Calculated properties

Task: estimate the GW (G0W0@PBEsol) result for cubic As1 Cs2 F6 Rb1 (Fm-3m).
Answer: calculated bandgap 6.41 eV

Task: estimate the SCAN result for orthorhombic Cu1 P3 Si2 (Imm2) (under biaxial strain of -3% in the (100) plane).
Answer: calculated bandgap 0.00 eV

Task: estimate the r²SCAN result for orthorhombic Cu1 Sr1 Zn3 (Cmcm).
Answer: calculated bandgap 0.00 eV

Q: What does GW (G0W0@r2SCAN) give for bixbyite indium oxide?
A: The calculated bandgap is 2.86 eV.
In the lab, In2O3 (Ia-3) shows an optical gap of 3.71 eV (bixbyite).

Task: estimate the DFT-LDA result for Ba2CuNiGe6 (Amm2) (at 4 GPa).
Answer: calculated bandgap 0.00 eV

Q: What does HSE give for orthorhombic K2 S2 Zn1 (Ibam)?
A: The calculated bandgap is 3.91 eV.
As measured, it has a band gap of 3.9 eV (powder, diffuse reflectance).

Q: What does HSE give for triclinic C16H13ClFN3O2S (P-1)?
A: The calculated bandgap is 2.61 eV.

Q: What does OFR2 give for monoclinic Cd1 In1 Pd10 (C2/m)?
A: The calculated bandgap is 0.00 eV.

Task: estimate the HSE result for tetragonal Br2 Cl4 K2 Zr1 (I4/m).
Answer: calculated bandgap 4.60 eV

Task: estimate the HSE06+D3 result for triclinic Cd1 Cl1 I1 (P-1).
Answer: calculated bandgap 3.54 eV

Task: estimate the HSE result for orthorhombic Gd1 Na1 O4 Ti1 (Pbcm).
Answer: calculated bandgap 4.23 eV

Q: What does HSE06+D3 give for Cu3PS4 (Pmn21)?
A: The calculated bandgap is 2.49 eV.

Q: What does HSE give for tetragonal Cu2 O4 Zn1 (I4_1/a)?
A: The calculated bandgap is 2.02 eV.

Task: estimate the HSE result for AcAlO3 (Pm-3m).
Answer: calculated bandgap 5.60 eV

Q: What does HSE give for TiNb5W2Al4 (I4mm) (+1.2% shear strain between [110] and [001])?
A: The calculated bandgap is 0.00 eV.

Q: What does HSE give for rock salt hafnium nitride (shear strain of +5.4% between the [001] and [110] directions)?
A: The calculated bandgap is 0.00 eV.
As measured, unstrained HfN (Fm-3m) has a band gap of 0 eV (a metal, no gap).

Q: What does HSE give for SbNO (Cc) (+1% biaxial strain in the (001) plane, other dimensions held)?
A: The calculated bandgap is 2.74 eV.

Task: estimate the HISS result for trigonal yttrium(III) selenide (P-3m1) (shear strain of +0.75% between the [1-100] and [0001] directions).
Answer: calculated bandgap 2.15 eV

Task: estimate the HSE result for tetragonal Co2 O8 Pa1 Th1 (I-4m2).
Answer: calculated bandgap 2.08 eV

Q: What does r²SCAN give for InTaO4 (Cmmm) (+1.5% shear strain between [010] and [100])?
A: The calculated bandgap is 3.05 eV.

Q: What does HSE give for a (100) slab of Al3 Ta2 (approx. thickness 9 Å, Cu instead of the outermost Al)?
A: The calculated bandgap is 0.00 eV.

Task: estimate the HSE result for orthorhombic Dy3 Ga1 S6 (Cmc2_1) (remark: 4f levels left out).
Answer: calculated bandgap 3.03 eV
Measurements on it find a band gap of 2.8 eV (powder, optical absorption edge).

Task: estimate the r²SCAN result for monoclinic hexavanadium tridecaoxide (C2/m).
Answer: calculated bandgap 0.00 eV
In experiments on V6O13 (phase not stated), the band gap is 0.12 eV (100 K, insulating phase, approximate, angle-integrated photoemission gap, soft X-ray photoemission).

Q: What does optPBE-vdW give for tetragonal Ag1 Sr5 Zn4 (101) (P4/mmm) (thickness t = 14.9 Å)?
A: The calculated bandgap is 0.00 eV.

Q: What does r²SCAN give for monoclinic S3 Zr8 (C2/m)?
A: The calculated bandgap is 0.00 eV.

Q: What does HSE give for Ba2(CN2)F2 (P-3m1)?
A: The calculated bandgap is 4.70 eV.

Q: What does HSE give for monoclinic ordered NaInTe1.5Se0.5 (C2)?
A: The calculated bandgap is 2.14 eV.

Task: estimate the r2SCAN+D3(BJ) result for rhombohedral potassium niobate (under biaxial strain of -1.5% in the (11-20) plane).
Answer: calculated bandgap 2.44 eV

Task: estimate the HSE result for trigonal Cl6 Rb1 Rh1 V1 (P312).
Answer: calculated bandgap 1.98 eV

Q: What does HSE give for monoclinic C6H2N10O10 (P2_1/c)?
A: The calculated bandgap is 3.80 eV.

Task: estimate the GGA-PBEsol result for BaCu2InSe2S2 (Fmm2).
Answer: calculated bandgap 0.00 eV

Task: estimate the HSE result for rhombohedral Li1 O6 Sb1 Te1 (R3).
Answer: calculated bandgap 3.22 eV